Calculated properties

Formula, Space group, Case, Functional, Remark, Result
Zr5NbC5, #12, +1.5% uniaxial strain parallel to [001], r2SCAN meta-GGA, -, lattice constant a 10.39 Å; lattice constant b 4.651 Å; c-axis lattice parameter 6.707 Å; volumetric mass density 6.591 g/cm^3; mean nearest-neighbour distance 2.285 Å; minimum first-shell coordination distance d_min of C 2.254 Å
Hf2CuGe, #11, -, r2SCAN meta-GGA, -, partial DOS of Hf 5d states at EF per eV and Hf atom 1.11; partial DOS of Cu 3d states at EF per eV and Cu atom 0.23; partial DOS of Ge 4s states at EF per eV and Ge atom 0.012; partial DOS of Ge 4p states at EF per eV and Ge atom 0.19
hexagonal CuS, -, CB electrons, HSE06 + spin-orbit coupling, -, S at carrier concentration 1e+18 cm⁻³ and T = 300 K 4 μV K⁻¹; S at carrier concentration 1e+19 cm⁻³ and T = 300 K 4 μV K⁻¹; S at carrier concentration 1e+20 cm⁻³ and T = 300 K 5 μV K⁻¹
Mg2Cd3Se5 (001) surface, #119, -, r2SCAN+rVV10, -, specific surface energy 0.61 J/m²
NdSm3Cu2O8, #99, -, r2SCAN shifted to the HSE06 gap, -, ordinary-ray index of refraction at a wavelength of 589 nm 2.59; refractive index nc at 589 nm 1.97
Na2Ba3Sr3Ca2B6N12, #166, -, an estimate of Ce³⁺'s light (PBEsol ΔSCF and a learned potential's force constants), -, estimated ΔE_Stokes(Ce³⁺) 0.30 eV; estimated FWHM of each of the two Ce³⁺ emission bands at 300 K 232 meV
Ti2Pt3, #12, -, r2SCAN meta-GGA, -, min. optical phonon freq. at Γ (imag. as negative) 93.93 1/cm
Ag8AlSn2, #2, -, r2SCAN meta-GGA, -, average volume per atom 18.3 Å³ per atom
In4Se3S, #44, -, HSE06+D3(BJ), -, calculated maximum gap around the Fermi energy 1.275 eV; calculated gap between the highest occupied and lowest unoccupied levels 1.275 eV
Li2UTiS4, #10, -, r2SCAN meta-GGA, -, N(EF) including spin-orbit coupling 0.09 per eV per atom
hexagonal Mn3Ge, #194, -, r2SCAN meta-GGA, -, rigidity modulus 61 GPa
MnVO3, #9, -, r2SCAN+U, -, bulk elastic modulus 173 GPa
Mn3Cr2Si3O12 garnet, -, -, r2SCAN+U, -, rms vibrational amplitude of manganese along a single axis at T = 0 K 0.047 Å; rms vibrational amplitude of chromium along a single axis at T = 0 K 0.035 Å; rms vibrational amplitude of silicon along a single axis at T = 0 K 0.039 Å; rms vibrational amplitude of oxygen along a single axis at T = 0 K 0.053 Å
V2NiRh5, #139, -, r2SCAN meta-GGA, -, on-site magnetic moment m_V -0.18 Bohr magnetons; on-site magnetic moment m_Ni 0.52 Bohr magnetons
Sr2Pt4GaAl3, #115, -, r2SCAN meta-GGA, "metallic, and in good metals electrons carry most of the heat", ratio of bulk modulus to shear modulus 5.19; longitudinal sound velocity 3.77 km/s; shear wave velocity 1.48 km/s; mean sound velocity vm 1.67 km/s; Debye temperature TD 184 K; theoretical minimum κL 0.51 W/(m·K)
Sc3Zn2Al, #65, -, r2SCAN meta-GGA, -, 400–700 nm absorption cross section per volume of a sphere in water in the small-particle limit 16 μm²/μm³; 700–1350 nm absorption cross section per volume of a sphere in water in the small-particle limit 4.2 μm²/μm³